DFT results

Compound	Space group	System	Functional	Remark	Result	measured
tetragonal VMoNi2 intermetallic	P4/mmm	-	r2SCAN	-	volume 12.2 Å³ per atom	-
tetragonal Mn4Ni5 intermetallic	I4/mmm	-	PBEsol	not the ground state	bulk modulus 196 GPa	-
trigonal ZnS (zinc sulfide)	P3m1	-	r2SCAN	-	shear modulus 35.6 GPa; Young's modulus 92.8 GPa; Poisson ratio 0.30; density 4.13 g/cm³; hydrostatic bulk modulus 78.5 GPa; universal anisotropy index 0.24	ZnS (cubic, F-43m): Poisson's ratio 0.31 (polycrystal, 293 K); ZnS (sphalerite, F-43m): shear modulus 32.3 GPa (isotropic polycrystal average); ZnS (wurtzite, P63mc): density 4 g/cm³ (specific gravity); ZnS (zincblende, F-43m): Young's modulus 75 GPa, bulk modulus 77 GPa
FeRh4Zn2Sn	P4/mmm	-	r2SCAN	-	sizes of spin moments (with spin-orbit coupling, Fe) 3.48 μB; sizes of spin moments (with spin-orbit coupling, Rh) 0.33 μB; net spin moment (with spin-orbit coupling) 4.59 μB per formula unit	-
ZrPt5Sb	P4/mmm	-	r2SCAN	-	mean Bader basin volume (Zr) 11.3 Å³; mean Bader basin volume (Pt) 19.0 Å³; mean Bader basin volume (Sb) 17.6 Å³	-
orthorhombic Gd2Pt3InGa4 intermetallic	Cmc2_1	-	r2SCAN	-	states at the Fermi level per eV per atom of its element (Gd 5d) 0.56; states at the Fermi level per eV per atom of its element (Gd 4f) 0.047; states at the Fermi level per eV per atom of its element (Pt 5d) 0.21; states at the Fermi level per eV per atom of its element (In 5s) 0.069; states at the Fermi level per eV per atom of its element (In 5p) 0.30; states at the Fermi level per eV per atom of its element (Ga 4s) 0.048	-
Y3Cu4Au2	C2/m	-	r2SCAN	-	permittivity at 633 nm (ε1) -13; permittivity at 633 nm (ε2) 9.2	-
Cs2TiH4F10	P21/c	-	r2SCAN	-	energy above hull 0.0 meV/atom; cohesive energy 4.10 eV/atom; density 3.33 g/cm³	-
orthorhombic Ag5Au6In intermetallic	Immm	-	r2SCAN	-	colour CIELAB (L*) 90; colour CIELAB (a*) 2; colour CIELAB (b*) 17; colour CIELAB (C*) 18	-
trigonal Cs2LuScS4 (cesium lutetium scandium sulfide)	P-3m1	-	r2SCAN + SOC	-	valence spin splitting 0.00 meV; valence spin splitting coefficient α 0.00 eV Å; conduction spin splitting 0.00 meV; conduction spin splitting coefficient α 0.00 eV Å	-
hexagonal Ba3AsN	P6_3/mmc	-	r2SCAN+rVV10	-	field gradient Vzz (Ba) -6.90 ×10²¹ V/m²; field gradient's asymmetry (Ba) 0.53; quadrupole coupling size (Ba) 39.4 MHz; highest NQR line (Ba) 20.6 MHz; field gradient Vzz (As) 2.92 ×10²¹ V/m²; field gradient's asymmetry (As) 0.00	-
monoclinic SnTe5 (tin telluride)	P2/m	-	r2SCAN+U+rVV10	-	shear modulus 13 GPa; Young's modulus 34 GPa	-
Li5NAt2	Immm	-	r2SCAN	-	energy of formation -0.83 eV per atom	-
tetragonal Nb3Ge (niobium germanide)	P4_2/n	-	r2SCAN	-	resistivity times mean free path along worst axis 32.6 ×10⁻¹⁶ Ω m²	-
tetragonal Sc6Co5 intermetallic	I4/mmm	-	PBEsol	-	volume 15.5 Å³ per atom	-
monoclinic Zn2Ti2O5 (zinc titanium oxide)	Cm	-	r2SCAN+U	-	energy of formation -2.48 eV per atom	-
orthorhombic Ti3IrO (titanium iridium oxide)	Cmcm	-	derived from VASP (r2SCAN) and from the RPA on formation and cohesion (on r2SCAN's orbitals)	-	excess of the RPA's formation energy over the functional's 0.098 eV per atom	-
triclinic C26H20N2O2S4	P-1	-	r2SCAN+rVV10	-	nearest neighbours (C–H) 1.08 Å; nearest neighbours (C–O) 1.21 Å; nearest neighbours (C–C) 1.36 Å; nearest neighbours (C–N) 1.37 Å; nearest neighbours (C–S) 1.65 Å	-
YCuSe2	Pnma	-	r2SCAN	-	field gradient Vzz (Y) -0.70 ×10²¹ V/m²; field gradient's asymmetry (Y) 0.60; field gradient Vzz (Cu) -2.56 ×10²¹ V/m²; field gradient's asymmetry (Cu) 0.05; quadrupole coupling size (Cu) 13.6 MHz; highest NQR line (Cu) 6.82 MHz	-
tetragonal Sr2CaBN3	P4/mmm	La dopant on a Ca site	HSE06	-	transition level above valence band (+1/0) 1.70 eV; transition level below conduction band (+1/0) 0.00 eV	-
monoclinic YMnF7 (yttrium manganese fluoride)	P2_1/c	-	r2SCAN+U shifted to the HSE06 gap	-	onset of direct absorption at 1 per μm 5.34 eV; calculated onset above band gap 0.18 eV; onset of direct absorption at 10 per μm 5.94 eV; direct absorption at 589 nm 0.00 per μm; efficiency of an ideal solar cell 0.5 μm thick by direct absorption 0.0 %	-
C11H12F3NO2	P21	-	r2SCAN+rVV10	-	mean Bader basin volume (C) 8.9 Å³; mean Bader basin volume (H) 5.7 Å³; mean Bader basin volume (O) 17.2 Å³; mean Bader basin volume (N) 12.9 Å³; mean Bader basin volume (F) 15.7 Å³	-
orthorhombic Ba4P3 (barium phosphide)	Pbam	-	r2SCAN+rVV10	-	energy above hull 0.0 meV/atom; cohesive energy 4.07 eV/atom; density 4.55 g/cm³	-
triclinic C3H4N4	P-1	-	r2SCAN+rVV10	-	elastic constant (C44) 8.0 GPa; elastic constant (C55) 15.3 GPa; elastic constant (C66) 15.7 GPa; elastic constant (C14) -2.2 GPa; elastic constant (C15) -10.8 GPa; elastic constant (C16) 2.8 GPa	-
monoclinic V2AlO6 (vanadium aluminum oxide)	C2/m	-	optB88-vdW	doubtful: it includes the strain energy of another functional's geometry	energy of formation -2.74 eV per atom	-
monoclinic Y2Mo3O12 (yttrium molybdenum oxide)	C2/c	-	r2SCAN	-	mean Bader charge (Y) 2.34 e; mean Bader charge (Mo) 2.79 e; mean Bader charge (O) -1.09 e	-
InTe	P63/mmc	-	r2SCAN+rVV10	-	volume 35.9 Å³ per atom	InTe (Fm-3m): volume 29.22 Å³/atom (diffraction)
tetragonal BaO2	I4/mmm	-	r2SCAN	-	Frohlich binding (hole) 323 meV; Frohlich binding (electron) 137 meV	-
orthorhombic CoB (cobalt boride)	Pnma	-	r2SCAN	-	mean phonon frequency (Co) 256 cm-1; mean phonon frequency (B) 580 cm-1	-
C14H14N4S2	P21/c	-	r2SCAN+rVV10	-	volume 10.0 Å³ per atom	-
InAl2N3	I-4m2	-0.5% biaxial strain in the (001) plane	PBEsol	-	lowest optical phonon at the zone centre (negative if imaginary) 154.0 cm⁻¹; mean electronic relative permittivity 5.643; long-wavelength refractive index (mean over directions) 2.375	-
tetragonal Nb2Rh2InSb (niobium rhodium indium antimonide)	I-42d	-	r2SCAN	-	mean electron mass 0.32 electron masses	-